According to r2SCAN+rVV10, BaPbOS (Pca21) has an average volume per atom of 26.3 A^3/atom.

At the r²SCAN level, RbAlP2O7 (P-1) shows an average volume per atom of 12.8 A^3/atom.

According to MACE-MPA-0 (machine-learned potential), Hf2Ti2Cr3N7 (R3m) has an average volume per atom of 9.6 A^3/atom.

In the lab, SrPd2P2 (I4/mmm) shows a volume of 17.48 Å³/atom (diffraction). At the r²SCAN level, SrPd2P2 (I4/mmm) shows an average volume per atom of 17.6 A^3/atom.

At the r²SCAN level, In5AlO4 (R-3m) shows an average volume per atom of 16.5 A^3/atom.

At the SevenNet-l3i5 (machine-learned potential) level, Mn4S3Se (P3m1) shows an average volume per atom of 23.4 A^3/atom.

According to r²SCAN, MgGa2SnN4 (I-42m) has an average volume per atom of 12.6 A^3/atom.

In the lab, VS (P63/mmc) shows a volume of 14.21 Å³/atom (diffraction). According to GGA-PBEsol, VS (P63mc) has an average volume per atom of 18.8 A^3/atom.

At the r2SCAN+rVV10 level, Cs2AgCl2F2 (Cmce) shows an average volume per atom of 26.1 A^3/atom.

According to r2SCAN+rVV10, Rb3Au2TlSb2 (Pm) has an average volume per atom of 34.5 A^3/atom.

According to HSE03, Cu3Ga (Pm-3m) has an average volume per atom of 12.6 A^3/atom.

According to r2SCAN+U, SrHfV2O8 (C2/c) has an average volume per atom of 15.2 A^3/atom.